Computed values

Task: estimate the r2SCAN meta-GGA result for Be2SiO4 in I-42m, tetragonal.
Answer: cell volume per atom 9 Å3/atom
In the lab, Be2SiO4 (R-3) shows a volume of 8.82 Å³/atom (diffraction).

Task: estimate the HSE06 hybrid DFT result for Ag3Pd in I4/mmm, tetragonal.
Answer: cell volume per atom 17 Å3/atom

Q: What does r2SCAN meta-GGA give for AlGaAu2Y in P4/nmm, tetragonal?
A: The cell volume per atom is 20 Å3/atom.

Task: estimate the r2SCAN+rVV10 result for La6As5S in C2/m, monoclinic.
Answer: cell volume per atom 29 Å3/atom